Simulation summary

Calculations on Ba5B4TeO14 (space group P4/mnc) with r2SCAN meta-GGA yield a m_n* parallel to the (001) plane of 1.3 m_0 and a conduction-band effective mass along c of 0.70 m_0.
Calculations on interstitial H in MgCd3Se4 (space group P-43m) with HSE06 hybrid DFT yield a trap level E_t − E_v (+1/-1) of 1.82 eV and a trap depth E_c − E_t (+1/-1) of 0.22 eV.
Calculations on As6Co4Ga6IrMnO18Sr12 (space group C222) (double counting: following, bands: r2scan, kelvin: 600) with r2SCAN+DMFT at 600 K, paramagnetic yield a DMFT spectral gap in the paramagnetic state of 0.0 eV, a long-time local moment from DMFT of 2.08 μ_B and a DMFT instantaneous local magnetic moment of 2.96 μ_B.
With HSE06 hybrid DFT, we obtain for chalcostibite copper antimony disulphide (space group Pnma) (uniaxially strained by +3.6% along [100], zero transverse strain) a computed minimum direct band gap of 1.650 eV, an E_strain of 7.706 meV per atom and a uniaxial stress (tension positive) of 3.121 GPa. In the lab, unstrained CuSbS2 (Pnma) shows a smallest direct gap of 1.45 eV (powder, diffuse reflectance).
With r2SCAN meta-GGA, we obtain for Al3Ca3N5 (space group P-1) a highest principal lattice thermal conductivity (LTC) at 300 K from an r2SCAN phonon BTE calculation of 6.54 W m⁻¹ K⁻¹ and a r2SCAN isotope effect P = (κ_pure − κ_nat)/κ_nat on the lattice thermal conductivity at 300 K of 0.52 %.
Calculations on Ge13P3Si16 (space group P1) with r2SCAN meta-GGA yield an intraband plasma frequency of 2.04 eV, a root mean square (RMS) electron velocity on the Fermi surface of 3.91 ×10⁵ m/s, an electrical resistivity times electron MFP of 49.3 ×10⁻¹⁶ Ω m², a ħω_p,min of 1.44 eV, a Drude plasma energy (maximum over directions) of 2.50 eV and a product of resistivity and electron mean free path along the most favourable axis of 35.2 ×10⁻¹⁶ Ω m².
With r2SCAN meta-GGA, we obtain for a Ga2Hf(116) slab (space group I4_1/amd) a r2SCAN E_ads(H2O, molecular) of -0.95 eV.
Calculations on Au2F8Sn (space group P-1) with r2SCAN with spin–orbit coupling (remark: The undoped crystal's own electrons and holes change the coefficient by 10 μV/K or more up to 10¹⁸ per cm³ at 900 K, and the second set's often at heavier doping and lower temperature too. Those values hang on the gap, and on giving electrons and holes the same relaxation time. r2SCAN usually makes a gap too narrow. HSE06 gives these bands a gap of 3.03 eV; The holes are so heavy that they may hop rather than move in bands, which the calculation assumes) yield an undoped thermopower S at 900 K with relaxation time inversely proportional to the DOS of -943 μV K⁻¹.
Calculations on Ga2InOs (space group P-42_1m) with r2SCAN+rVV10 yield a volume of 19 A^3/atom.
With r2SCAN and r2SCAN+rVV10, we obtain for CaPO3F·2H2O (space group P-1) a total (electronic + ionic) dielectric constant of 6.
With r2SCAN meta-GGA, we obtain for Al2Mg5Sn (space group I4/mcm) a σ_abs/V for a small spherical nanoparticle in water at λ = 400–700 nm of 9.2 μm²/μm³ and a σ_abs/V for a small spherical nanoparticle in water at λ = 700–1350 nm of 2.5 μm²/μm³.
Calculations on Rh4SbSi3 (space group Pm) with r2SCAN meta-GGA yield an elastic tensor component C11 of 356 GPa, an elastic tensor component C12 of 123 GPa, an elastic tensor component C13 of 122 GPa, an elastic tensor component C22 of 230 GPa, an elastic tensor component C23 of 149 GPa and an elastic tensor component C33 of 279 GPa.
Calculations on Sr3Zr2Nb2O12 (space group R-3m) with r2SCAN meta-GGA yield a modulus of elasticity in shear of 97.9 GPa, a Young's modulus of elasticity of 249 GPa, a Poisson's coefficient ν of 0.27, a mass per unit volume of 5.13 g cm⁻³, an inverse volume compressibility of 180 GPa and an elastic anisotropy index Aᵁ of 0.53.
Calculations on the random-alloy phase of Y0.5Lu0.5NiO3 (space group P2_1/c) with r2SCAN+U yield a volume of 10 A^3/atom.
Calculations on MnGaAl3 (space group Imma) with r2SCAN meta-GGA yield an occupation n_3p per Al atom of 2.1 and an occupied Al 3p band center relative to the Fermi level of -4.17 eV.
With r2SCAN meta-GGA, we obtain for AuGa8 (space group I4/mmm) a bare intraband plasma frequency ħω_p of 9.59 eV, a lowest bare plasma energy over all polarisations of 9.48 eV, a ħω of the lowest plasmon of 13.80 eV, a −Re(ε)/Im(ε) at a wavelength of 633 nm of 2.0, a solar absorptance of an opaque sample of 10 % and a luminous transmittance of a 10 nm thick film of 9 %.
With r2SCAN+rVV10, we obtain for AgBa2Cu3O4 (space group C2/m) (external pressure of 3 GPa) a volume of 16 A^3/atom.
With r2SCAN meta-GGA, we obtain for polar orthorhombic hafnium dioxide (space group Pca2_1) (-3% [010] uniaxial strain) a lowest q = 0 optical phonon frequency ν_opt (minus sign if imaginary) of 129.3 cm-1, an average κ_L at 300 K of 11.74 W m⁻¹ K⁻¹ and an average lattice thermal conductivity of the isotopically pure crystal at 300 K of 11.78 W m⁻¹ K⁻¹. Measurements on unstrained HfO2 (monoclinic, P21/c) find a thermal conductivity of 1.67 W/(m K) (311 K).
Calculations on Cu2C5NH4SBr (space group Pc) with r2SCAN meta-GGA yield an energy above the convex hull of 233 meV per atom, an E_coh of 4.65 eV per atom and a mass per unit volume of 2.90 g cm⁻³.
Calculations on a Mg3MoN4(31-1) slab (space group C2/m) with r2SCAN meta-GGA yield a surface formation energy of 0.6 J/m2.
Calculations on Pm-3m Mg3NF3(100) on Fm-3m NaBr(100), fit 2 with r2SCAN+rVV10 with HSE06 band edges yield a valence band lineup (film measured from the substrate) of 1.15 eV and a conduction band lineup (film measured from the substrate) of 1.30 eV.
With r2SCAN meta-GGA, we obtain for La2Au3Al4Sn (space group P-4m2) a CIE 1976 lightness of 78, a CIELAB a* (+ red, − green) of 0.00, a b* value of 0.00 and a C* of 0.00.
Calculations on O6Sr2UY (space group P2_1/c) with r2SCAN+U yield an electric field gradient V_zz at Sr of -5.38 ×10²¹ V/m², an asymmetry parameter of the electric field gradient at Sr of 0.21, an absolute value of the nuclear quadrupole coupling constant of strontium of 39.7 MHz, a highest Sr NQR frequency of 6.60 MHz, an electric field gradient V_zz at Y of 2.11 ×10²¹ V/m² and an asymmetry parameter of the electric field gradient at Y of 0.31.
With r2SCAN with spin–orbit coupling, we obtain for holes in CdH10C8O12 (space group P-1) a Seebeck coefficient at 900 K and a carrier concentration of 1e+18 cm⁻³ of 759 μV K⁻¹, a Seebeck coefficient at 900 K and a carrier concentration of 1e+19 cm⁻³ of 560 μV K⁻¹, a Seebeck coefficient at 900 K and a carrier concentration of 1e+20 cm⁻³ of 361 μV K⁻¹ and a Seebeck coefficient at 900 K and a carrier concentration of 1e+21 cm⁻³ of 157 μV K⁻¹.